## scheelite strontium tungstate (I41/a)
DFT-r2SCAN results
lowest zone-center optical phonon frequency (negative if imaginary): 74.90 cm⁻¹
average lattice thermal conductivity at room temperature: 3.126 W/mK
phonon thermal conductivity perpendicular to the c-axis at room temperature: 3.232 W/mK
phonon thermal conductivity along the c-axis at room temperature: 2.913 W/mK
average κL at room temperature (isotopically pure): 3.139 W/mK
measured: thermal conductivity 3 W/(m K) (single crystal, 298 K), thermal conductivity 3.133 W/(m K) (in the basal plane, 303.15 K, laser flash diffusivity with DSC specific heat), thermal conductivity 2.948 W/(m K) (scheelite, along c)

## CdMg4Se5 (P3m1)
r2SCAN+rVV10 results
cell volume per atom: 26.5 Å^3/atom

## Br6Tl3Zr (P21/c)
r2SCAN+rVV10 results
saturation magnetization: 0.035 T

## As2Ga2Sr(001) surface (P2/m), Ga-terminated, with As and Sr beneath, from the bulk band edges
DFT-r2SCAN results
surface ionization energy: 3.39 eV

## Cd4O3S (P63mc)
DFT-PBEsol results
formation energy from the elements: -0.90 eV per atom

## Sn0.58Zn0.42Ox glass
DFT-r2SCAN results
remark: a learned potential made the glass
static relative permittivity: 15.811

## Ba4Pd2Pt (I-42d)
DFT-r2SCAN results
avg. Bader vol. (Ba): 29.2 Å3
avg. Bader vol. (Pd): 38.1 Å3
avg. Bader vol. (Pt): 39.6 Å3

## La3N4RuS(011) surface (Pnma)
DFT-r2SCAN results
surface ionization energy: 3.19 eV